compound, symmetry, system, method, remark, result, experiment
alpha-bismuth triborate, "C2, #5", -, DFT-r2SCAN, -, principal component of the electric field gradient at the bismuth site -54.2 ×10²¹ V/m²; asymmetry parameter of the electric field gradient at Bi 0.67; magnitude of the Bi quadrupole coupling constant 553 MHz; highest ν_NQR(Bi) 88.7 MHz, -
AlY2Si, "P21/m, #11", -, DFT-r2SCAN, -, Y 4d contribution to N(EF) in states per eV per Y atom 0.52; Al 3p contribution to N(EF) in states per eV per Al atom 0.18; Si 3p contribution to N(EF) in states per eV per Si atom 0.11, -
Pd3ScSi2, "C2/m, #12", -, DFT-r2SCAN, -, mean Bader atomic volume of scandium 11.6 Å3; mean Bader atomic volume of palladium 18.5 Å3; mean Bader atomic volume of silicon 13.9 Å3, -
InSbBr6, "C2, #5", -, r2SCAN+rVV10 shifted to the HSE06 gap, -, long-wavelength refractive index 2.21; optical dielectric constant 4.87; n(589 nm) 2.34; static electronic birefringence 0.049; optical anisotropy Δn (589 nm) 0.057; Abbe number (νd) 12, -
P42/mnm CoGa3(100) on P6222 NbSi2(10-10), -, -, r2SCAN+rVV10, -, work of interfacial separation 2.96 J/m^2; shortest film–substrate distance 2.20 angstrom; junction contact potential 0.63 eV, -
Sn2AuNi2, "P3m1, #156", -, PET-OMat-S (machine-learned potential), -, bulk modulus B0 115 GPa, -
Ba2La2S5, Ima2, -, PET-OMAD-S (machine-learned potential), without LO-TO splitting, maximum zone-center phonon frequency (no LO-TO splitting) 321 cm⁻¹, -
barium disulfide (BaS2), "I4/mcm, #140", -, r2SCAN+rVV10, -, effective mass of electrons 0.64 m_e, -
1T-niobium diselenide, -, +3.6% shear strain between [11-20] and [0001], r2SCAN+D3(BJ), -, lowest zone-center optical phonon frequency (negative if imaginary) 152.1 cm⁻¹, -
Nb2Mg2O7, "P-1, #2", -, r2SCAN shifted to the HSE06 gap, -, refractive index n for 589 nm light polarised at 53° to the c axis 1.96; refractive index for 589 nm light polarised at an angle of 13° to the a-axis 1.97; refractive index for 589 nm light polarised at an angle of 36° to the b-axis 2.03, -
Ba2OClF, P3m1, -, r2SCAN+rVV10, -, E_form -3.34 eV per atom, -
TaSb2(10-1) (C2/m) covered by TaAs(103) (I41md), -, -, r2SCAN+rVV10, -, work of interfacial separation 0.814 J/m^2; shortest film–substrate distance 2.52 angstrom; junction contact potential -0.0333 eV, -
Ag2Bi2SeS3, Imm2, -, DFT-r2SCAN, -, splitting of the top two valence bands 0.06 eV, -
SnCaSr, "Pnma, #62", Sn vacancy (V_Sn), r2SCAN with HSE06 band edges, further charges may be stable, "zero-phonon line for hole capture in charge state +1 0.39 eV; reorganization energy for hole capture by the q = +1 defect 0.19 eV; ⟨ħω⟩ (h⁺ capture, initial q = +1) 19 meV; lower bound on the Huang–Rhys factor S for hole capture in charge state +1 10.0; classical barrier ΔEb for non-radiative hole capture in the +1 charge state 0.05 eV", -
Zn4CuY, "P-6m2, #187", -, DFT-r2SCAN, -, electron-phonon resistivity at 300 K 15.9 μΩ cm, -
C3NH5Br, -, nanosheet, SCAN, -, theoretical minimum direct band gap 4.372 eV, -
La5B4N9, "Pbcm, #57", -, DFT-r2SCAN, -, E_form -1.57 eV per atom, -
CeTlNaS3, "P21/m, #11", -, r2SCAN+rVV10, -, nearest-neighbour bond length d(Ce–S) 2.63 angstrom; nearest-neighbour bond length d(Na–S) 2.86 angstrom; nearest-neighbour bond length d(Tl–S) 2.99 angstrom, -
marcasite iron disulfide, -, -, DFT-r2SCAN, -, splitting of the top two valence bands 0.08 eV, -
Si(111) (Fd-3m) covered by HfSiO4(100) (I41/amd), -, -, r2SCAN+rVV10, -, shortest film–substrate distance 1.81 angstrom, -
ZrCuAgTe3, "C2/m, #12", negative charge carriers (e⁻), r2SCAN + SOC, "The undoped crystal's own electrons and holes change the coefficient by 10 μV/K or more up to 10¹⁸ per cm³ at 300 K, up to 10¹⁹ at 600 K and up to 10²⁰ at 900 K, and the second set's often at heavier doping and lower temperature too. Those values, of which some even have their sign reversed, hang on the gap, and on giving electrons and holes the same relaxation time. r2SCAN usually makes a gap too narrow. HSE06 gives these bands a gap of 0.54 eV", Seebeck coefficient α for a doping density of 1e+18/cm³ at 600 K 7 uV/K; Seebeck coefficient α for a doping density of 1e+19/cm³ at 600 K -202 uV/K; Seebeck coefficient α for a doping density of 1e+20/cm³ at 600 K -233 uV/K; Seebeck coefficient α for a doping density of 1e+21/cm³ at 600 K -57 uV/K, -
crystalline CdW deposited on amorphous HfO2, -, -, DFT-r2SCAN, a learned potential made the glass, Φm of the separated electrode 4.034 eV; unrelaxed work of separation 1.703 J/m^2, -
NaCa2EuF8, I4/mmm, -, DFT-r2SCAN, -, magnitude of the Ca quadrupole coupling constant 0.116 MHz; highest ν_NQR(Ca) 0.025 MHz; principal component of the electric field gradient at the fluorine site 1.73 ×10²¹ V/m²; asymmetry parameter of the electric field gradient at F 0.78, -
NbTl2O3F, "I4mm, #107", -, r2SCAN+rVV10, -, in-plane (ab) hole effective mass 0.80 m_e; hole mass parallel to the c-axis 2.1 m_e, -
HfCuNaSe3, "Pnma, #62", -, DFT-HSE06, -, theoretical direct gap Eg^dir 1.13 eV; theoretical band-gap energy (incl. SOC) 1.11 eV; theoretical SOC-corrected minimum direct gap 1.11 eV, "HfCuNaSe3 (P21/m): band gap 1.3 eV (powder, diffuse reflectance)"
Na2CsI3, "Immm, #71", -, r2SCAN+rVV10, -, principal component of the electric field gradient at the cesium site -0.75 ×10²¹ V/m²; asymmetry parameter of the electric field gradient at Cs 0.78; magnitude of the Cs quadrupole coupling constant 0.063 MHz; highest ν_NQR(Cs) 0.013 MHz; principal component of the electric field gradient at the sodium site 0.35 ×10²¹ V/m²; asymmetry parameter of the electric field gradient at Na 0.65, -
amorphous Hf70La23Al7 oxynitride with 43% N, -, -, r2SCAN+rVV10, a learned potential made the glass; this method failed its lab check; its conductivities tend to be low, kAF (T = 300 K) 0.733 W/mK; thermal diffusivity D at T = 300 K 0.321 mm²/s, -
Ca2BiF, P4/nmm, -, DFT-r2SCAN, -, linear pressure coefficient of Eg -37.7 meV/GPa; theoretical hydrostatic deformation potential of the gap (dE_g/dlnV) 1.79 eV; theoretical slope of the minimum direct gap vs. ln(V/V0) 1.80 eV; bulk modulus (K) 47.5 GPa, -
Rh3TmC, "Pm-3m, #221", "neutral C vacancy (V_C), C-rich", DFT-r2SCAN, -, formation energy of the unrelaxed defect -0.45 eV; change in net magnetisation with 4f moments omitted 0.0 μB, -
Cd3Al2GaSb3Te3, Cm, -, DFT-r2SCAN, -, E_form -0.39 eV per atom, -
AgPt2Sr6, "P-31m, #162", -, DFT-r2SCAN, -, hyperbolic bandwidth 0.00 eV; absorptive part ε2 of the interband dielectric function averaged from 800 to 2500 nm 27, -
HgNd2O4, "C2/m, #12", -, DFT-r2SCAN, -, rms atomic displacement of neodymium per Cartesian direction at 298 K 0.069 angstrom; rms atomic displacement of mercury per Cartesian direction at 298 K 0.093 angstrom; rms atomic displacement of oxygen per Cartesian direction at 298 K 0.087 angstrom, -